Compound; Space group; System; Functional; Result; observed
TlHP2O7; P21/c; conduction-band electrons; HSE06 with spin–orbit coupling; "Seebeck coefficient at 600 K (doping 1e+18 per cm³) -506 μV/K; Seebeck coefficient at 600 K (doping 1e+19 per cm³) -310 μV/K; Seebeck coefficient at 600 K (doping 1e+20 per cm³) -134 μV/K"; -
CuTaO3; C2/m; -; HSE06 hybrid DFT; computed band gap 2.88 eV; CuTaO3 (R-3c): band gap 2.23 eV (powder, diffuse reflectance)
SnGeTe2; -; two-dimensional crystal, two layers, turned 180°, Sn over Ge; rev-vdW-DF2; "density of states within about 0.2 eV of the Fermi level 0.250 states/eV per atom; binding energy of the two layers 0.410 J/m²"; -
P6/mmm LaZn5(0001) on Fd-3m LuRh2(111); -; -; r2SCAN+rVV10; "work of separation 3.97 J/m²; shortest distance across 2.59 Å; contact potential -1.53 eV"; -
CeCoSb2; P4/nmm; -; r2SCAN+rVV10; "elongation of the equilibrium shape 1; flatness of the equilibrium shape 1.14; mean surface energy of the equilibrium shape 1.06 J/m²; formation energy of a 5 nm particle -0.502 eV per atom; sphericity of the equilibrium shape 0.96; share of the equilibrium shape on {001} 3.7 %"; -
AgCd2GaSe4; I-42m; (100) slab, 12.0 Å film; HISS; computed smallest direct gap 2.168 eV; bulk AgCd2GaSe4 (Pmn21): band gap 1.7 eV (293 K, optical absorption edge)
BeSO4; I-4; -; derived from diffusion Monte Carlo on cohesion (with LDA's fixed nodes) and from the RPA on formation and cohesion (on r2SCAN's orbitals); shortfall of the RPA's cohesive energy 0.29 eV per atom; -
CaN; C2/m; -; r2SCAN meta-GGA; "gap slope with pressure -16.3 meV/GPa; computed gap slope with log volume 0.86 eV; computed least direct gap slope with log volume 0.86 eV; log moment slope with log volume 0.28; hydrostatic bulk modulus 52.7 GPa"; -
LiSi2B; P42/nmc; -; HSE06 with spin–orbit coupling; undoped Seebeck coefficient with scattering by density of states (900 K) 841 μV/K; -
Pr4RuHg; F-43m; -; r2SCAN+rVV10; "density 8.47 g/cm³; energy above competing phases -19 meV/atom; states at Fermi level 0.85 per eV per atom"; -
SrSeF6; R-3m; -; r2SCAN shifted to the HSE06 gap; "refractive index at long wavelengths 1.72; electronic permittivity 2.97; refractive index at 589 nm 1.76; birefringence at long wavelengths 0.052; birefringence at 589 nm 0.050; Abbe number 30"; -
infinite-layer nickelate GdNiO2; -; at 4 GPa; PBEsol+DMFT; "largest lasting moment of a d shell in the paramagnet 0.704 μB; largest instantaneous moment of a d shell 1.075 μB; mass enhancement of the quasiparticles 7.968"; -